Simulation summary

1. monoclinic BaSrIn4O8 in Pm, at 8 GPa: HSE06 hybrid DFT theoretical energy gap 3.84 eV
2. rhombohedral Pb3SnO6 in R-3: PBEsol0 theoretical energy gap 2.53 eV
3. trigonal RbLiOsBr6 in P312: HSE06 hybrid DFT theoretical energy gap 1.43 eV
4. HgPd2PtO6 in Cmmm: HSE06 hybrid DFT theoretical energy gap 0.32 eV
5. orthorhombic Ta3WRu2 in Imma: r2SCAN meta-GGA theoretical energy gap 0.00 eV
6. ZrTiSi2Se2 in P4mm: HSE06 hybrid DFT theoretical energy gap 0.00 eV
7. tetragonal Mn2NiGa in I4/mmm: r2SCAN meta-GGA theoretical energy gap 0.00 eV
8. orthorhombic BaLu2NiO5 in Immm: HSE06 hybrid DFT theoretical energy gap 3.39 eV
9. tetragonal PdIn2Br4Cl2 in I4/mmm, -0.5% uniaxial strain along [001]: DFT (PBEsol) theoretical energy gap 0.00 eV
10. C4H6K2MoO11 in P21: HSE06 hybrid DFT theoretical energy gap 4.53 eV
11. rhombohedral KNiAsO4 in R-3: HSE06 hybrid DFT theoretical energy gap 4.81 eV
12. orthorhombic AgInS2 (silver indium sulfide) in Pna21: HSE06 with spin-orbit coupling theoretical energy gap 1.61 eV [experiment: band gap = 2.01 eV (10 K, photoluminescence)]
13. monoclinic SrGd2Co2O7 in P21: HSE06 hybrid DFT (remark: In HSE06's run a moment on Co fell from 1.56 to 0.14 μB. In many like cases that we examined, a state that kept its moment lay lower in HSE06, so this gap may be a higher state's, and far off) theoretical energy gap 1.94 eV
14. B2 VRu in Pm-3m: SCAN theoretical energy gap 0.00 eV [experiment: band gap = 0 eV (CsCl type, a metal, no gap)]
15. triclinic C26H10F2N4S2 in P-1: HSE06 hybrid DFT theoretical energy gap 0.89 eV
16. LiTaRuGe in F-43m, on the lattice of LiTaRuSi: PBEsol+DMFT theoretical energy gap 0.70 eV